Computed values

Within r2SCAN+rVV10 with HSE06 band edges, an In2Se3-oct/CdPSe3 van der Waals heterostructure (remark: this method failed a lab check: barrier for holes) is found to have a hole barrier from the lower sheet into the upper of 0.630 eV.
alpha-thorium dicarbide was studied in r2SCAN0, where its lattice constant a equals 6.772 Å, its lattice constant b equals 4.187 Å, its lattice constant c equals 6.753 Å and its cell angle β equals 102.63 degrees. Experiment gives it a = 6.691, b = 4.231, c = 6.744 Å (monoclinic C2/c, powder, on the paper's own axes).
KNbS3 (P21/m, #11) was studied in r2SCAN+rVV10, where its hole mass (along b) equals 0.41 m_e, its hole mass (at 6° from a) equals 1.1 m_e and its hole mass (at 6° from the normal to the ab plane) equals 3.0 m_e.
AlCoIrTa (R3m, #160) was studied in DFT (r2SCAN), where its hole mass (harmonic mean over directions) equals 1.038 m_e and its largest spin moment on one atom equals 1.661 μB.
Within DFT (r2SCAN), NiSc8Zn2 (C2/m, #12) is found to have a calculated band gap of 0.00 eV.
Within DFT (r2SCAN), Y3Pt2Ge4 (C2/m) is found to have an electrons per atom (filled shells, Y 4d) of 2.0, a band centre from the Fermi level (filled shells, Y 4d) of -2.64 eV, an electrons per atom (filled shells, Pt 5d) of 9.0, a band centre from the Fermi level (filled shells, Pt 5d) of -3.77 eV, an electrons per atom (filled shells, Ge 4s) of 1.3 and a band centre from the Fermi level (filled shells, Ge 4s) of -9.12 eV.
ZrTiCr2Mn2 (Imm2) (double counting: fixed, bands: pbesol, kelvin: 600) was studied in PBEsol+DMFT at 600 K with a fixed double counting, paramagnetic, where its paramagnet's gap by DMFT equals 0.0 eV, its mass enhancement by DMFT equals 1.67, its electronic heat capacity coefficient γ by DMFT, per formula unit equals 28.0 mJ/(mol K²), its paramagnet's largest lasting local moment along one axis by DMFT equals 0.81 μB and its largest instantaneous local moment along one axis by DMFT equals 2.28 μB.
ordered PbSe0.5Te0.25S0.25 (Cm, #8) was studied in PET-OMAD-S (machine-learned potential), where its transverse speed of sound in a polycrystal equals 1.691 km/s and its elastic Debye temperature equals 182.9 K.